## Sr2Rh2Zn [No. 71]
r2SCAN results
stiffness matrix element C44: 20.9 GPa
stiffness matrix element C55: 23.6 GPa
stiffness matrix element C66: 39.0 GPa

## non-crystalline silicon magnesium oxynitride (Mg/(Si+Mg) = 0.31, N/(N+O) = 0.5)
r²SCAN+rVV10 results
remark: a learned potential made the glass
mass density ρ_m: 2.84 g/cm³

## BiAlTeCl4 [I-4]
r²SCAN+rVV10 results
mean Bi Bader volume: 26.2 Å^3
mean Al Bader volume: 4.5 Å^3
mean Te Bader volume: 40.3 Å^3
mean Cl Bader volume: 33.5 Å^3

## Bi3GaSe6 [No. 36]
r²SCAN+rVV10 results
elastic shear modulus: 16.8 GPa
Young's modulus E: 45.4 GPa
transverse contraction ratio: 0.35
crystallographic density D_x: 7.01 g/cm³
bulk modulus B: 50.4 GPa
universal anisotropy index A^U: 0.31

## C32H32N2O4S4 [P-1]
r²SCAN+rVV10 results
energy spacing of the two uppermost valence bands: 0.79 eV

## CaH2F4 [No. 70], neutral fluorine vacancy, 28 atoms/cell
r2SCAN results
remark: doubtful: two programs disagree under PBEsol
maximum local spin moment: 0.322 Bohr magnetons

## Ca9Bi3N2 [No. 164]
r²SCAN+rVV10 results
reflectivity at 450 nm: 37 %
reflectivity at 550 nm: 23 %
reflectivity at 633 nm: 22 %
reflectivity at 650 nm: 28 %

## Ga6AsP2Sb3 [No. 12]
HSE06 results
atomic volume: 20.5 Å³/atom

## Sr4CaTe5 [I4/mmm], holes
HSE06+SOC results
300 K Seebeck coefficient when doped to 1e+18 carriers per cubic centimeter: 455 μV/K
300 K Seebeck coefficient when doped to 1e+19 carriers per cubic centimeter: 261 μV/K
300 K Seebeck coefficient when doped to 1e+20 carriers per cubic centimeter: 96 μV/K
300 K Seebeck coefficient when doped to 1e+21 carriers per cubic centimeter: 25 μV/K

## Mg3Rh4Bi [No. 166]
r2SCAN results
D(E_F) with spin-orbit interaction: 0.23 per eV per atom

## Sr2MgIrO6 [No. 87], 193Ir Mössbauer resonance
r2SCAN results
δ_IS (Ir, rel. to Ir metal): 0.97 mm/s

## Pd2Al [No. 12]
r2SCAN results
average distance from the Pd site to its 12 nearest neighbors: 2.808 angstrom

## BiAsN [No. 8]
r²SCAN shifted to the HSE06 gap+SOC results
calculated onset–gap separation (E_onset − E_gap): 0.19 eV
E_onset (direct absorption, α = 10/μm): 1.37 eV
direct absorption coefficient at 589 nm: 19 per μm
ideal solar conversion efficiency of a 0.5 micron thick PV cell without phonon-assisted absorption: 14.5 %

## Sb4O5Cl2 [No. 14]
r²SCAN+rVV10 results
calculated largest spacing between adjacent energy levels near the Fermi level: 3.087 eV
calculated occupied-unoccupied gap: 3.087 eV
measured: band gap = 3.4 eV (powder, UV-vis absorption edge)

## Ni5Al [No. 189]
r2SCAN results
atomic volume: 10.8 Å³/atom

## CsIF2 [No. 194]
r²SCAN shifted to the HSE06 gap results
static refractive index n(0): 1.57
ε_∞: 2.48
real part of the complex refractive index at 589 nm: 1.60
birefringence in the long-wavelength limit: 0.204
birefringence at 589 nm: 0.220
Abbe's number: 37

## double perovskite Sr2CdWO6 [No. 14], conduction electrons
r²SCAN+SOC results
300 K Seebeck coefficient when doped to 1e+18 carriers per cubic centimeter: -637 μV/K
300 K Seebeck coefficient when doped to 1e+19 carriers per cubic centimeter: -440 μV/K
300 K Seebeck coefficient when doped to 1e+20 carriers per cubic centimeter: -258 μV/K
300 K Seebeck coefficient when doped to 1e+21 carriers per cubic centimeter: -123 μV/K

## ordered Sn0.3Si0.7 [No. 119], +3% axial strain along [110] at fixed cross-section
PBEsol results
min. optical phonon freq. at Γ (imag. as negative): 35.16 1/cm

## Ba2LaTe3 [C2/m]
r²SCAN+rVV10 results
Drude plasma energy ħΩ_p: 2.91 eV
root mean square (RMS) electron velocity on the Fermi surface: 5.82 ×10⁵ m/s
resistivity–mean free path product (ρλ): 34.5 ×10⁻¹⁶ Ω m²
minimum plasma frequency: 2.71 eV
maximum Drude plasma frequency: 3.00 eV
electrical resistivity times electron mean free path (ρ·λ) for transport along the best axis: 32.3 ×10⁻¹⁶ Ω m²

## TiPN3 [No. 38]
r2SCAN results
F_vib including zero-point energy at 50 K: 97 meV/atom
F_vib including zero-point energy at 100 K: 97 meV/atom
F_vib including zero-point energy at 200 K: 92 meV/atom
F_vib including zero-point energy at 298 K: 82 meV/atom
F_vib including zero-point energy at 600 K: 21 meV/atom
F_vib including zero-point energy at 1000 K: -111 meV/atom

## adamite-type Zn2(PO4)(OH)
r2SCAN results
largest linear electro-optic coefficient: 0.00 pm/V
maximum electro-optic figure of merit n³r: 0.00 pm/V
max. EO figure of merit n³r/ε_r (ε_r parallel to the field): 0.00 pm/V

## L12 Zr3Al, (111) face, outermost layer Zr3Al, subsurface Zr3Al
r2SCAN results
shift of the outer Zr atoms toward the vacuum, relative to the slab midplane: -0.07 angstrom
shift of the outer Al atoms toward the vacuum, relative to the slab midplane: -0.03 angstrom

## Mg3Sc2TaN6 [No. 12]
r2SCAN results
scandium electric field gradient (V_zz): 0.78 ×10²¹ V/m²
scandium electric field gradient (EFG) asymmetry parameter: 0.31
magnitude of the Sc quadrupole coupling constant: 4.13 MHz
highest ν_NQR(Sc): 0.877 MHz
tantalum electric field gradient (V_zz): -2.81 ×10²¹ V/m²
tantalum electric field gradient (EFG) asymmetry parameter: 0.47

## Cs3Bi7Se12 [No. 8]
r²SCAN+rVV10 results
electron effective mass along a direction 25° from [101]: 0.17 m0
electron effective mass m_e* along the b direction: 0.21 m0
electron effective mass along a direction 15° from [10−1]: 3.9 m0

## Cs2Na2IrO4 [No. 12]
r2SCAN results
ΔE_hull: 4 meV/atom
crystal binding energy relative to isolated atoms: 3.84 eV per atom
crystallographic density D_x: 5.73 g/cm³
spin-orbit-corrected formation energy per atom: -1.399 eV per atom

## Ba2BiO4 [P1], N on O's site, site 1a at 0.66 0.68 0.86, in the growth that favours it most
r²SCAN with HSE06 band edges results
remark: further charges may be stable
charge-state -1 formation energy (E_F at the VB maximum): 4.24 eV

## orthorhombic Ba2In2O5, +2.4% [100] uniaxial strain
r2SCAN results
calculated E_g^dir: 1.308 eV
measured: Ba2In2O5 (Ima2): optical gap = 2.94 eV (at an unstated temperature, by diffuse reflectance spectroscopy, on a polycrystal)

## Ca7SnN6 [No. 72]
HSE06 results
calculated minimum direct band gap: 2.20 eV
calculated band-gap energy (incl. SOC): 2.09 eV
calculated E_g^dir (with SOC): 2.20 eV

## K2LiInAs2 [No. 64], lithium vacancy
HSE06 results
charge-state transition level (0/-) referenced to the VBM: 0.07 eV
charge-state transition level (0/-) under the CBM: 1.35 eV

## Ba2Ag2CoO2Se2 [I4/mmm], (103) surface, ending in half a plane of OSe2 over BaAg
r2SCAN results
shift of the outer O atoms toward the vacuum, relative to the slab midplane: -0.56 angstrom

## Ti6CuAl5 [No. 65]
r2SCAN results
elastic shear modulus: 74.5 GPa
Young's modulus E: 184 GPa
transverse contraction ratio: 0.24
crystallographic density D_x: 4.22 g/cm³
bulk modulus B: 117 GPa
universal anisotropy index A^U: 1.4

## Bi2S6O21 [No. 2]
HSE06 results
ε_∞: 2.86
optical refractive index: 1.69
birefringence: 0.060
below-gap reflectance: 0.066
high-frequency polarizability α_∞: 35.8 Å³ per formula unit